r²SCAN gives the lanthanum palladium silicide LaPd4Si2 in P4_2/mnm, No. 136 a volume of 17.0 Å³ per atom.
r²SCAN predicts that intermetallic TiRhCu in Cmcm, No. 63 has a volume of 13.7 Å³ per atom.
SevenNet-0 (machine-learned potential) predicts that intermetallic Au3CuIn2 in P3m1, No. 156 (remark: doubtful: it relaxed to a cell whose proportions differ from the given one's by over 8%) has a volume of 19.7 Å³ per atom.
r²SCAN gives the calcium rhodium indium antimonide Ca2Rh4InSb3 in P-4m2, No. 115 a volume of 21.0 Å³ per atom.
PBEsol gives alpha-rhombohedral B (+0.8% [11-20] uniaxial strain) a volume of 7.2 Å³ per atom. Experiment gives unstrained B (R-3m) a volume of 7.32 Å³/atom (diffraction).
r²SCAN gives Bi2 O5 S1 in Aem2, No. 39 a volume of 15.8 Å³ per atom.
r²SCAN predicts that La3Al5 in Cmcm has a volume of 26.2 Å³ per atom.
r2SCAN+U+rVV10 gives the molybdenum chloride MoCl3 in P-31c, No. 163 a volume of 24.3 Å³ per atom. Experimentally, MoCl3 (C2/c) has a volume of 22.32 Å³/atom (diffraction).
PBEsol gives CsCl-type RuAl a volume of 13.2 Å³ per atom. Experiment gives it a volume of 13.39 Å³/atom (diffraction).
vdW-DF2 gives the strontium lead telluride SrPb2Te3 in P-3m1, No. 164 a volume of 39.6 Å³ per atom.
r2SCAN+rVV10 predicts that ordered Sr0.8Ca0.2O in R-3m, No. 166 has a volume of 16.3 Å³ per atom.
r2SCAN+rVV10 gives the lanthanum zinc oxide La5Zn2O2 in Ima2, No. 46 a volume of 26.0 Å³ per atom.
HISS gives the platinum palladium silicide Pt2Pd3Si4 in P3m1, No. 156 (P = 5 GPa) a volume of 15.2 Å³ per atom.
r²SCAN gives intermetallic Pd3Au4Zn in C2/m, No. 12 a volume of 16.0 Å³ per atom.
HSE12s gives BeCd3Se2Te2 in Pmm2 a volume of 28.6 Å³ per atom.
PBEsol gives C7 Mo3 Si4 in R3m, No. 160 (P = 5 GPa) a volume of 11.0 Å³ per atom.
r2SCAN+U gives AgCuRhTiO4 in Cm a volume of 12.5 Å³ per atom.
r²SCAN predicts that orthopyroxene MgGeO3 has a volume of 11.3 Å³ per atom. Experimentally, MgGeO3 (C2/c) has a volume of 10.88 Å³/atom (293 K, diffraction).
r2SCAN+rVV10 predicts that ordered Hg0.5Cd0.5Se in Cm, No. 8 has a volume of 28.7 Å³ per atom.
r2SCAN+U gives Co3 Mg1 O13 P3 in P-1, No. 2 a volume of 11.2 Å³ per atom.
r²SCAN predicts that NiPt8 in I4/mmm has a volume of 14.9 Å³ per atom.
MACE-MPA-0 (machine-learned potential) gives Hf6CrSn2 in P-62m (+2.4% biaxial strain in the (10-10) plane) a volume of 21.4 Å³ per atom.
r²SCAN gives intermetallic Mo2RhPt in Pmm2, No. 25 a volume of 14.8 Å³ per atom.
AM05 predicts that GaAlP2 in P-4m2 has a volume of 20.3 Å³ per atom.
r²SCAN gives intermetallic PdAu2Sn3 in R-3c, No. 167 a volume of 21.8 Å³ per atom.
optB88-vdW predicts that Ga5 In1 P4 Sb2 in P3m1, No. 156 has a volume of 25.1 Å³ per atom.
r2SCAN+rVV10 gives the silver rhenium chloride Ag2ReCl6 in R-3, No. 148 a volume of 22.5 Å³ per atom. Experiment gives it a volume of 23.19 Å³/atom (293 K, diffraction).
rVV10 predicts that B1 Ga1 N1 Sb1 in Cmm2, No. 35 has a volume of 18.8 Å³ per atom.
r2SCAN+D3(BJ) gives C16H11ClO in P1 a volume of 9.9 Å³ per atom. Measurements on it find a volume of 10.22 Å³/atom (100 K, diffraction).
r²SCAN predicts that the silver zinc fluoride AgZn2F6 in C2/m, No. 12 has a volume of 12.6 Å³ per atom.
r²SCAN gives the tungsten silicide WSi2 in Pnma, No. 62 a volume of 14.1 Å³ per atom. In the lab, WSi2 (I4/mmm) shows a volume of 13.48 Å³/atom (diffraction).
PBEsol gives the strontium tin lead oxide Sr2SnPbO6 in Cm, No. 8 a volume of 15.6 Å³ per atom.